With PBEsol, we obtain for intermetallic CaMg2Bi2 in No. 164 (remark: without LO-TO splitting) a top zone-centre optical mode of 234 cm⁻¹.
With r²SCAN, we obtain for cuprous oxide (Cu2O) in No. 224 (remark: without LO-TO splitting) a top zone-centre optical mode of 646 cm⁻¹. Experiment gives Cu2O (Pn-3m) a highest zone-centre phonon of 605 cm⁻¹ (cuprite, single crystal, infrared reflectance with Kramers-Kronig transformation).
With SevenNet-l3i5 (machine-learned potential), we obtain for FeCuP in P4/nmm (remark: without LO-TO splitting) a top zone-centre optical mode of 450 cm⁻¹.
Calculations on Ca2PI in R-3m with r2SCAN+rVV10 (remark: without LO-TO splitting) yield a top zone-centre optical mode of 260 cm⁻¹.
With PET-OMat-S+D3(BJ) (machine-learned potential), we obtain for KCd2InSe2S2 in No. 42 (remark: without LO-TO splitting) a top zone-centre optical mode of 325 cm⁻¹.
With r²SCAN, we obtain for intermetallic Ca2Au in No. 64 (+0.5% uniaxial strain parallel to [100]) (remark: without LO-TO splitting) a top zone-centre optical mode of 176 cm⁻¹.
Calculations on Ba4Se3S in Pmmm with r2SCAN+rVV10 (remark: without LO-TO splitting) yield a top zone-centre optical mode of 188 cm⁻¹.
Calculations on MoInO4 (molybdenum indium oxide) in No. 65 with LDA (remark: without LO-TO splitting) yield a top zone-centre optical mode of 795 cm⁻¹.